AlAg in #51 by EAM (force field) -> volume 17 Å³ per atom [measured: AlAg (R-3m): volume = 17.18 Å³/atom (diffraction)]
NpTeCl in #59 by r²SCAN+rVV10 -> volume 35 Å³ per atom
PtPd$_{3}$Ba$_{8}$ in #166 by r²SCAN+rVV10 -> volume 45 Å³ per atom
GaCuRhSc in #216 by DFT (r2SCAN) -> volume 15 Å³ per atom
Sn$_{4}$PbMgSe$_{6}$ in #10 by vdW-DF2 -> volume 30 Å³ per atom
Al$_{3}$Au$_{8}$La$_{3}$ in #71 by DFT (r2SCAN) -> volume 21 Å³ per atom
Nb$_{2}$YO$_{5}$N in #1 by DFT (r2SCAN) -> volume 12 Å³ per atom
TlRbSe in #11 by r²SCAN+rVV10 -> volume 37 Å³ per atom
NiMnSi$_{2}$ in #4 by DFT (r2SCAN) -> volume 11 Å³ per atom
Ga$_{2}$AuPt$_{9}$ in #123 by DFT (r2SCAN) -> volume 15 Å³ per atom
tin dioxide in #82 by MACE-MPA-0 (machine-learned potential) -> volume 25 Å³ per atom [measured: SnO2 (P42/mnm): volume = 11.92 Å³/atom (diffraction)]
BiSbTe$_{3}$ in #31 by rVV10 -> volume 36 Å³ per atom
TeAt$_{2}$ in #1 by r²SCAN+rVV10 -> volume 54 Å³ per atom
C$_{6}$H$_{8}$O$_{4}$ in #1, +2.4% equibiaxial strain in (010) by PET-OMAD-S+D3(BJ) (machine-learned potential) -> volume 9 Å³ per atom [measured: unstrained C6H8O4 (P1): volume = 9.21 Å³/atom (293 K, diffraction)]
ZrTaGa in Fmmm by DFT (r2SCAN) -> volume 18 Å³ per atom
IrFeV$_{4}$Ta$_{2}$ in #6 by MACE-MPA-0 (machine-learned potential) -> volume 14 Å³ per atom
InCaSb in #139 by r²SCAN+rVV10 -> volume 28 Å³ per atom
Ce2FeRu3 in R-3m by DFT (r2SCAN) -> volume 18 Å³ per atom
GaB$_{2}$N$_{2}$P in #119, -0.5% equibiaxial strain in (110) by SCAN -> volume 10 Å³ per atom
Rb$_{4}$IBr$_{3}$F$_{4}$ in #38 by PET-MAD-S 1.6 (machine-learned potential) -> volume 28 Å³ per atom
ZrVBr6 in P-31m by rVV10 -> volume 30 Å³ per atom
Cd$_{3}$Au$_{2}$Y$_{3}$ in #189 by DFT (r2SCAN) -> volume 24 Å³ per atom
C10H18N8O14U in P-1 by r²SCAN+rVV10 -> volume 10 Å³ per atom
PdZrSi in #62 by MS0 -> volume 16 Å³ per atom